Ge1 Hf2 Ir1 in P2₁/m; r²SCAN; absorptive part ε2 of the interband dielectric function averaged from 800 to 2500 nm 26
FeF2 in Pbca; r2SCAN+U; ΔHf -2.51 eV per atom; vs lab value: FeF2 (TiO2 type, P42/mnm): formation enthalpy = -706 kJ/mol, or -2.44 eV/atom
CaSnO3 in Cmcm; r²SCAN; cell volume per atom 12.2 Å^3/atom; vs lab value: CaSnO3 (Pm-3m): volume = 10.97 Å³/atom (diffraction)
Cu1 In1 Se3 Zr1 in Cmcm, interstitial hydrogen atom (Hᵢ), optimal growth conditions for forming the defect; r2SCAN with HSE06 band edges; defect formation energy of the +1 charge state for EF at the valence band edge 1.40 eV; defect formation energy of the -1 charge state for EF at the valence band edge 2.04 eV
Al2 Bi1 Te4 in I4/m; r2SCAN+rVV10; absolute value of eQV_zz/h at the aluminum nucleus 1.31 MHz; highest nuclear quadrupole resonance frequency of aluminum 0.392 MHz; tellurium electric field gradient (Vzz) -12.7 ×10²¹ V/m²; quadrupole asymmetry parameter for tellurium 0.37
LuRu in Pm-3m; PET-OMat-S (machine-learned potential); polycrystalline longitudinal sound velocity 3.833 km s⁻¹; vt (polycrystal) 1.890 km s⁻¹; Debye temperature (elastic) 239.1 K
Si, hydrogen–silver defect pair (Hᵢ–Ag_Si); r²SCAN; pairing energy ((Ag_Si-Hᵢ)• formed from Ag_Si× + Hᵢ•, positive = bound) 0.93 eV; pairing energy ((Ag_Si-Hᵢ)× formed from Ag_Si′ + Hᵢ•, positive = bound) 1.42 eV; pairing energy ((Ag_Si-Hᵢ)′ formed from Ag_Si× + Hᵢ′, positive = bound) 1.44 eV
Ca3 Ga4 Pt2 in C2/m; r²SCAN; Fermi-level DOS projected onto Ca 3d orbitals (per eV per Ca atom) 0.38; Fermi-level DOS projected onto Pt 5d orbitals (per eV per Pt atom) 0.23; Fermi-level DOS projected onto Ga 4s orbitals (per eV per Ga atom) 0.046; Fermi-level DOS projected onto Ga 4p orbitals (per eV per Ga atom) 0.57
Ba1 Ge7 P12 in R-3, +2% biaxial strain parallel to (0001); r²SCAN; cell volume per atom 22.5 Å^3/atom
Al1 Ga1 Se3 in Cmc2₁; r2SCAN+D3(BJ); unit cell dimension a 3.778 Å; unit-cell parameter b 19.52 Å; lattice parameter c 6.180 Å; density 4.861 g/cm^3; mean nearest-neighbour (NN) spacing 2.410 Å; mean Se–neighbor distance (3 nearest neighbors) 2.494 Å
La4NiO8 in Cmmm, O vacancy, site 4j at 0 0.31 0.5; r2SCAN with HSE06 band edges (remark: further charges may be stable; By its imaginary polar vibration the perfect crystal would distort at 0 K, and these numbers are for the undistorted form); (2+/+) level relative to the valence band maximum 1.10 eV; (2+/+) level's depth below the conduction band minimum 1.09 eV
Fe3 Ni1 Pt12 in P4/mmm; r²SCAN; N(EF) 0.69 per eV per atom